Volume, by material and method

C4N6 (Cmce)
- calculated, vdW-DF3-opt1: 12.96 Å³/atom
- calculated, r2SCAN+D3(BJ): 13.6 Å³/atom
- calculated, HSE06+D3(BJ): 14.29 Å³/atom
- calculated, r2SCAN+rVV10: 13.32 Å³/atom
- calculated, DFT-r2SCAN: 14.71 Å³/atom
- measured: 14.21 Å³/atom (150 K, diffraction)

La5Sn3Cl (P63/mcm)
- calculated, DFT-PBEsol: 29.64 Å³/atom
- calculated, DFT-r2SCAN: 31.22 Å³/atom
- calculated, MACE-MPA-0 (machine-learned potential): 31.18 Å³/atom
- measured: 30.57 Å³/atom (diffraction)

spinel CdIn2O4 (Fd-3m)
- calculated, DFT (LDA): 13.67 Å³/atom
- calculated, DFT-PBEsol: 13.86 Å³/atom
- calculated, SevenNet-0 (machine-learned potential): 14.5 Å³/atom
- calculated, DFT-r2SCAN: 13.91 Å³/atom
- calculated, vdW-DF3-opt2: 14.07 Å³/atom
- measured: 13.75 Å³/atom (diffraction)

Mn (P4132)
- calculated, DFT-r2SCAN: 14.28 Å³/atom
- measured: 12.59 Å³/atom (diffraction)

BC9N2Br2Cl5F2 (P-1)
- calculated, r2SCAN+rVV10: 16.2 Å³/atom
- measured: 16.62 Å³/atom (90 K, diffraction)

Cd(C4H3O2N2)Cl·H2O (P21/c)
- calculated, r2SCAN+rVV10: 11 Å³/atom
- measured: 11.52 Å³/atom (293 K, diffraction)

VO(H2PO4)2 (P4/ncc)
- calculated, r2SCAN+U: 9.87 Å³/atom
- measured: 9.98 Å³/atom (diffraction)
- measured: 10.01 Å³/atom (293 K, diffraction)

C5H15NO6P2 (P-1)
- calculated, r2SCAN+rVV10: 8.39 Å³/atom
- measured: 8.92 Å³/atom (293 K, diffraction)

CuN4S4Cl2 (Pnma)
- calculated, r2SCAN+rVV10: 18.09 Å³/atom
- measured: 18.84 Å³/atom (diffraction)

Ca2NiN2 (I4/mmm)
- calculated, PBE0: 15.43 Å³/atom
- calculated, PET-OMat-S (machine-learned potential): 15.5 Å³/atom
- calculated, DFT-HSE06: 15.44 Å³/atom
- calculated, DFT-PBE: 15.51 Å³/atom
- calculated, DFT-r2SCAN: 15.28 Å³/atom
- measured: 15.56 Å³/atom (297 K, diffraction)

C15 PuNi2
- calculated, DFT-PBEsol: 14.14 Å³/atom
- calculated, optPBE-vdW: 15.23 Å³/atom
- calculated, DFT-r2SCAN: 14.85 Å³/atom
- calculated, rMS-RPBEl: 14.29 Å³/atom
- calculated, DFT (LDA): 13.7 Å³/atom
- measured: 15.29 Å³/atom (diffraction)

Cs2ReCl6 (Fm-3m)
- calculated, DFT-r2SCAN: 30.86 Å³/atom
- calculated, DFT-PBE: 32.72 Å³/atom
- calculated, DFT (LDA): 26.31 Å³/atom
- calculated, DFT-HSE06: 32.33 Å³/atom
- calculated, MACE-MPA-0 (machine-learned potential): 33.53 Å³/atom
- measured: 29.96 Å³/atom (diffraction)